Computed values

crystal, symmetry, case, theory, remark, magnetic moment per atom [μB per atom], expt.
KOsOBr4, C2/m, "sheet, 2 layers", rVV10, doubtful, 0.00, -
K3MgCo2F9, P4/mmm, -, r2SCAN+U, -, 0.00, -
Co3HoB2, "P6/mmm, hexagonal", -, r2SCAN, -, 0.83, saturation moment per atom 1.627 μB (magnetization at 4.2 K up to 7 T)
FeInSrF6, "P3m1, trigonal", at the lattice parameters of BaInFeF6, r2SCAN+rVV10, -, 0.56, -
NaYbS2, R-3m, -, r2SCAN0, in its own antiferromagnetic order, 0.00, "saturation moment per atom 0.4 μB (in a saturating field, in the basal plane, high-field magnetization)"
SrMn7O12, Im-3, -, r2SCAN, -, 1.35, -
TaZrSc2N5, "P-1, triclinic", -, r2SCAN, -, 0.00, -
Sc2PdO4, "Immm, orthorhombic", -, r2SCAN, -, 0.00, -
Cr2ZnF12, "P-1, triclinic", -, r2SCAN+U+rVV10, -, 0.13, -
CoPdNi, C2/m, -, HISS, -, 1.11, -
PdCrV, "P4/nmm, tetragonal", -, r2SCAN, -, 0.00, -
AlVMn2, "P4/mmm, tetragonal", -, r2SCAN, -, 1.00, "AlVMn2 (Fm-3m): saturation moment per atom 0.475 μB (4.2 K, magnetisation)"
MnCl2, P4/nbm, -, LMBJ, -, 0.00, -
CdFe2Ti, "P4/mmm, tetragonal", -, PBEsol, doubtful, 0.60, -
SnSb2Se3S, R3m, -, r2SCAN+rVV10, -, 0.00, -
GaAl2Mn, "P6_3/mmc, hexagonal", 90° spin spiral, LDA, -, 0.00, -
FeBrF3, "P2_1, monoclinic", -, r2SCAN+U+rVV10, -, 0.00, -
TaInNi2O6, "R3, rhombohedral", -, r2SCAN+U, -, 0.00, -
MoRb2F6, "P-3m1, trigonal", -, r2SCAN+U, -, 0.22, -
Ta6CN2, P-31m, -, r2SCAN, -, 0.00, -
Ga5CuLa6, "Cmmm, orthorhombic", -, r2SCAN, -, 0.00, -
YMo5, F-43m, -, r2SCAN, -, 0.00, -
GaGe, "P-3m1, trigonal", -, r2SCAN, -, 0.00, -
Cu2CdSnTe3Se, Cm, -, r2SCANh, -, 0.00, -